Laboratory data

formula	unit cell volume (experimental) [Å³]
AsPd2 (C22, P-62m, 9 atoms per cell, quenched)	136.7
FeH6C6S2BrNO3 (P21/c, 80 atoms per cell, 150 K, diffraction)	1140
Mg (hcp, P63/mmc, 2 atoms per cell, 298 K)	46.48
CaMg(CO3)2 (dolomite, R-3, hexagonal axes, 30 atoms per cell, powder XRD)	320.9
TbAs (NaCl structure, Fm-3m, 8 atoms per cell)	197.2
LaOF (γ, tetragonal, P4/nmm, Z = 2, stabilised by excess fluoride)	97.94
NbN (NaCl type, Fm-3m, 8 atoms per cell)	84.72
HgAl2Te4 (defect chalcopyrite (uncertain), I-4, 14 atoms per cell, 298 K)	436.5